Simulation summary

* Tl₂O (R3̄m), conduction electrons: r2SCAN + SOC (remark: The undoped crystal's own electrons and holes change the coefficient by 10 μV/K or more up to 10¹⁸ per cm³ at 600 K and up to 10¹⁹ at 900 K, and the second set's often at heavier doping and lower temperature too. Those values hang on the gap, and on giving electrons and holes the same relaxation time. r2SCAN usually makes a gap too narrow. HSE06 gives these bands a gap of 0.89 eV) thermopower at 300 K for a doping level of 1e+18 cm⁻³ -451 μV/K, thermopower at 300 K for a doping level of 1e+19 cm⁻³ -256 μV/K, thermopower at 300 K for a doping level of 1e+20 cm⁻³ -94 μV/K, thermopower at 300 K for a doping level of 1e+21 cm⁻³ -29 μV/K
* C₁₄H₁₂F₂N₂O₃ (P1̄): r2SCAN+rVV10 energy above the convex hull 252 meV/atom, cohesive energy 5.08 eV per atom, crystal density 1.55 g/cm³
* LaGeAl₃ (I4mm): OFR2 density of states N(E) averaged over approximately E_F ± 0.2 eV 0.347 states/eV per atom
* CuK₂Cl₃ (Pnma): r2SCAN+rVV10 one-dimensional r.m.s. amplitude of vibration of potassium atoms at 0 K 0.064 Å, one-dimensional r.m.s. amplitude of vibration of copper atoms at 0 K 0.060 Å, one-dimensional r.m.s. amplitude of vibration of chlorine atoms at 0 K 0.062 Å
* Pt₅ScAs (P4/mmm), same cell size and shape as ScPt₅P: DFT-r2SCAN bulk modulus B_0 257 GPa
* AlGaIn₃N₅ (R3m): PET-OMAD-S (machine-learned potential) lowest zone-center optical phonon frequency (negative if imaginary) 55.82 cm^-1, average lattice thermal conductivity at 300 K 45.54 W/(m K), phonon thermal conductivity κ_ph in the plane normal to c at 300 K 55.88 W/(m K), average lattice thermal conductivity of the isotopically pure crystal at 300 K 46.61 W/(m K)
* RbTlNpF6 (P-31c): DFT-r2SCAN electron density-of-states effective mass 33 m0, N_c at 300 K 4.8e+21 cm⁻³, energy distance to the next-lowest conduction band with the same spin orientation 0.00 eV, hole density-of-states effective mass 24 m0, effective valence band density of states (300 K) 2.9e+21 cm⁻³, energy offset ΔE to the next same-spin valence band 0.00 eV
* CoNi3PtGe (P3m1), on the lattice of CoNi3SiGe: DFT-r2SCAN density of states N(E) averaged over approximately E_F ± 0.2 eV 0.780 states/eV per atom, spin polarization near the Fermi level -47.29 %, maximum atom-resolved spin moment 1.365 Bohr magnetons
* C₂₀H₂₂AuF₆N₂O₆Sb (P1̄): r2SCAN+rVV10 shifted to the HSE06 gap refractive index n for 589 nm light polarised at 48° to the c axis 1.51, index of refraction at 589 nm along a principal axis tilted 35° from b 1.74, 589 nm refractive index along an indicatrix axis inclined at 34° to a 2.07
* BaIBr (Pnma): DFT-HSE06 calculated electronic band gap 4.44 eV; vs expt.: optical gap = 5.35 eV (exciton peak in VUV luminescence excitation spectrum)
* junction between Zn₀.₈₁₂₅Cd₀.₁₈₇₅Se and In₀.₃₁₂₅Ga₀.₆₈₇₅As₀.₆₂₅P₀.₃₇₅, pseudomorphic on Ge(110): HSE06 + SOC ΔE_v (first layer relative to the second layer) -0.774 eV, calculated band gap of the first layer 2.072 eV, calculated band gap of the second layer 1.341 eV
* Ag₂AuSb₄ (C2/m): HSE12s density of states N(E) averaged over approximately E_F ± 0.2 eV 0.290 states/eV per atom